Sr2OTe (Cmcm) by DFT (r2SCAN) => cell volume per atom 29 Å³ per atom
thallium copper aluminum fluoride (TlCuAlF6) (C2) by r²SCAN+U => cell volume per atom 15 Å³ per atom
thallium lanthanum plutonium sulfide (Tl3La2PuS6) (C2/m) by r²SCAN+rVV10 => cell volume per atom 28 Å³ per atom
strontium pyrotantalate (Cmcm), pressure: 20 GPa by DFT-PBEsol => cell volume per atom 12 Å³ per atom; vs experiment: Sr2Ta2O7 (Cmc21) at ambient pressure: volume 13.84 Å³/atom (diffraction)
CH7N7O4 (Pc), pressure: 3 GPa by SCAN+rVV10 (remark: doubtful: the cell isn't fully relaxed) => cell volume per atom 8 Å³ per atom; vs experiment: CH7N7O4 (Pc) at ambient pressure: volume 9.59 Å³/atom (293 K, diffraction)
Ta3Ir3Bi2 (R3m) by r²SCAN+rVV10 => cell volume per atom 20 Å³ per atom
RhTe2S6 (C2/m) by r²SCAN+rVV10 => cell volume per atom 23 Å³ per atom
hafnium tantalum nitride (Hf3TaN) (Pm-3m) by rev-vdW-DF2 => cell volume per atom 17 Å³ per atom